First-principles data

cubic NbO (Pm-3m) | PBEsol+DMFT at 600 K, paramagnetic | DMFT mass enhancement: 1.13 | DMFT electronic specific heat coefficient per formula unit: 2.6 mJ/(mol K²) | instantaneous local moment (DFT+DMFT): 1.581 μ_B | long-time local moment from DMFT: 0.12 μ_B | computed paramagnetic-phase band gap from dynamical mean-field theory: 0.0 eV; vs experiment: Sommerfeld coefficient = 2.48 mJ/(mol K²) (ordered defect NaCl), band gap = 0 eV (NaCl type, a metal, no gap)
monoclinic NiAg2O2 (C2/m) | PBEsol+DMFT at 600 K, paramagnetic | DMFT mass enhancement: 3.46 | DMFT electronic specific heat coefficient per formula unit: 36.5 mJ/(mol K²) | highest DMFT-calculated instantaneous local moment along the quantization axis: 1.53 μ_B | DMFT long-time local moment along one axis in the paramagnetic state, maximum over sites: 1.13 μ_B | computed paramagnetic-phase band gap from dynamical mean-field theory: 0.0 eV; vs experiment: Sommerfeld coefficient = 18.8 mJ/(mol K²) (below 11 K, by heat-relaxation calorimetry, on a powder), band gap = 0 eV (a metal, no gap)